When Ti2AlN (P63/mmc) is measured, the resistivity is 39 μΩ cm (295 K). r²SCAN predicts that MAX-phase Ti₂AlN has an intrinsic resistivity at 300 K of 18.0 μΩ-cm. r²SCAN gives CoGa₂Al₆ (P6̄2m) an intrinsic resistivity at 300 K of 20.0 μΩ-cm. r²SCAN predicts that TiRuC (Pmn2₁) has an intrinsic resistivity at 300 K of 78.5 μΩ-cm. GGA-PBEsol predicts that HfMoP (P6̄2m) has an intrinsic resistivity at 300 K of 43.8 μΩ-cm.